At the r2SCAN level, Cs3Bi2NbV2O12 [C2/c] shows a heat of formation of -2.27 eV per atom.
At the r2SCAN level, ScZr3C2S2 [P3m1] shows an occupation n_3p per S atom of 4.7 and a S 3p-band center vs. E_F (occupied states) of -4.78 eV.
At the r2SCAN+rVV10 level, C18H18N2O6 [P-1] shows a convex hull distance ΔE_hull of 214 meV per atom, an atomisation energy per atom of 5.01 eV per atom and a crystallographic density D_x of 1.50 g cm⁻³.
At the r2SCAN level, La3Au4Zn2 [Amm2] shows a calculated energy gap including spin-orbit interaction of 0.00 eV.
According to HSE06, CsTa3O8 [R-3m] has a heat of formation of -2.82 eV per atom.
At the HSE06 level, Li2CdNpF8 [I-4] shows a calculated band gap of 3.94 eV.
At the r2SCAN+U level, NiGeRuO5 [P-1] shows a largest atomic magnetic moment of 1.66 μB, a saturation magnetic polarisation J_s of 0.00 T and an energy of the lowest non-ferromagnetic order relative to the ferromagnetic state of -32 meV per magnetic atom.
At the r2SCAN+rVV10 level, the (1 0 0) facet of olivine-type Ca2SnS4 (Ca termination above 2 S) shows an outward shift δz of outer Ca atoms with respect to mid-slab of -1.30 Å.
According to PET-OMat-S+D3(BJ) (machine-learned potential), C20H10N4O2 [P-1] (at 4 GPa) has an average volume per atom of 8.5 Å³/atom. Experimentally, C20H10N4O2 (P-1) at ambient pressure has a volume of 10.30 Å³/atom (296 K, diffraction).
At the r2SCAN level, Sn2Nb2O7 [C2/m] shows a wavenumber of the highest-lying longitudinal polar phonon of 855 cm⁻¹.
At the r2SCAN level, monoclinic indium digermanate shows a rigidity modulus of 54 GPa and an elastic modulus (E) of 144 GPa.
At the r2SCAN level, Sr3VN3 [P63/m] shows a calculated minimum vertical gap between the valence and conduction bands of 0.94 eV.
According to HSE06, Cs2ReBr2Cl4 [I4/mmm] has a calculated minimum vertical gap between the valence and conduction bands of 3.06 eV.
According to MACE-MPA-0 (machine-learned potential), LiIr2NaO6 [R3] has a heat of formation of -1.18 eV per atom.
At the DD-r2SCANH level, Na2SO4 (disodium sulfate) [Fd-3m] shows a calculated band gap of 9.57 eV.
According to r2SCAN, KYGeS4 [P21] has a n for E ∥ (θ = 3° from z, φ = 0° from x) of 1.950, a refractive index for light polarized along the b axis of 2.190 and a n for E ∥ (θ = 87° from z, φ = 180° from x) of 2.240.